{"formula": "trigonal MgTa₉MoGa", "sg": "P3c1", "xc": "DFT (r2SCAN)", "shear modulus of elasticity [GPa]": 76, "Young's modulus [GPa]": 200}
{"formula": "monoclinic NbAs₂", "sg": "C2/m", "case": "-3% equibiaxial strain in (100)", "xc": "SOGGA", "calculated E_gap [eV]": 0.00, "experimental value": "unstrained NbAs2 (C2/m): band gap 0 eV (a metal, no gap)"}
{"formula": "tetragonal Ta₅GeB₂", "sg": "I4/mcm", "xc": "DFT (r2SCAN)", "phonon cutoff frequency [1/cm]": 595, "average phonon frequency ⟨ω⟩ [1/cm]": 258, "Debye temperature θD from the average phonon frequency [K]": 495, "width of the largest phonon bandgap [1/cm]": 148, "vibrational energy at 0 K [meV per atom]": 48.0, "specific heat at constant volume at 298 K [J/(g K)]": 0.171, "experimental value": "Debye temperature 348 K (calorimetric, low-temperature heat capacity)"}
{"formula": "tetragonal Nb₄V₁₂SiB₉", "sg": "P4/mcc", "xc": "DFT (r2SCAN)", "heat of formation [eV/atom]": -0.71}
{"formula": "chalcopyrite BeGeAs₂", "case": "V_Ge, Δμ at the growth limit of lowest defect ΔHf", "xc": "r²SCAN with HSE06 band edges", "remark": "further charges may be stable", "formation energy (charge +2, Fermi level at VBM) [eV]": 2.22, "formation energy (charge +1, Fermi level at VBM) [eV]": 1.94, "formation energy (charge 0, Fermi level at VBM) [eV]": 1.97, "formation energy (charge -1, Fermi level at VBM) [eV]": 3.71, "formation energy (charge -2, Fermi level at VBM) [eV]": 4.58, "formation energy (charge -3, Fermi level at VBM) [eV]": 5.75}
{"formula": "orthorhombic PtMo₂O₈", "sg": "Pnnm", "xc": "HSEsol", "heat of formation [eV/atom]": -1.49}
{"formula": "non-crystalline Y₄₀O₆₀", "case": "F_O, averaged over sites", "xc": "hybrid DFT (HSE06)", "remark": "this method missed its lab check; a learned potential made the glass; only 1 of 6 sites gave a value", "vertical defect level above Ev, charge state 0 to +1 [eV]": 2.97, "energy separation from the vertical 0 → +1 level up to the conduction band edge [eV]": 2.14, "vertical defect level above Ev, charge state -1 to 0 [eV]": 3.36, "energy separation from the vertical -1 → 0 level up to the conduction band edge [eV]": 1.74}
{"formula": "rhombohedral BaTiO3", "sg": "R3m", "case": "interstitial Ru", "xc": "r²SCAN with HSE06 band edges", "remark": "further charges may be stable", "zero-phonon line (ZPL) for electron capture at q = +3 [eV]": 2.05}
{"formula": "Al2PAs", "sg": "P3m1", "case": "at 1 GPa", "xc": "DFT (PBEsol)", "remark": "without LO-TO splitting", "highest optical phonon frequency at Γ [1/cm]": 420}
{"formula": "trigonal W₂CrTe₄Se₂", "sg": "P3m1", "xc": "r²SCAN+rVV10", "atomic volume [Å³ per atom]": 24.8}
{"formula": "orthorhombic Y₂RhCuGa₄", "sg": "Amm2", "xc": "DFT (r2SCAN)", "heat of formation [eV/atom]": -0.73}
{"formula": "tetragonal ZnBr₂", "sg": "I4₁/acd", "xc": "DFT (PBEsol)", "calculated smallest direct gap [eV]": 3.34}
{"formula": "trigonal VMnAlC", "sg": "P3̄m1", "xc": "DFT (r2SCAN)", "atomic volume [Å³ per atom]": 11.6}
{"formula": "cubic perovskite SrNbO3", "sg": "Pm-3m", "xc": "LAK", "mean density of states in a window of roughly ±0.2 eV centred on EF [states/eV per atom]": 0.247}
{"formula": "hexagonal FeAuO₂", "sg": "P6₃/mmc", "xc": "r²SCAN+U", "atomic volume [Å³ per atom]": 12.5}
{"formula": "Ga₂O₃", "case": "diffusion of interstitial Mg, β-phase, 2+ charge state", "xc": "RPA+ on HSE06's orbitals", "remark": "this method missed its lab check", "migration barrier along [0 1 0] [eV]": 0.68}